Simulation summary

trigonal Sn2TiY3N2 (No. 156)
functional: PBEsol+DMFT
computed E_gap: 0.0 eV

cubic Zn5Lu2Ba3O11 (No. 216)
functional: hybrid DFT (HSE06)
computed E_gap: 3.9 eV

Cu4FeAl3O8 (P2/m)
functional: r2SCAN+U
computed E_gap: 1.2 eV

orthorhombic C6H7N3O3 (No. 19)
functional: r2SCAN+rVV10
computed E_gap: 4.0 eV

ilmenite-type SnCaO3
functional: M08-SO
computed E_gap: 7.4 eV
measured: band gap = 4.4 eV (powder, optical absorption)

tetragonal CdAgLaF6 (No. 102)
functional: hybrid DFT (HSE06)
computed E_gap: 4.2 eV

orthorhombic ZnSrOS (No. 62)
functional: hybrid DFT (HSE06)
computed E_gap: 3.8 eV

RuP (Pnma)
functional: hybrid DFT (HSE06)
computed E_gap: 0.0 eV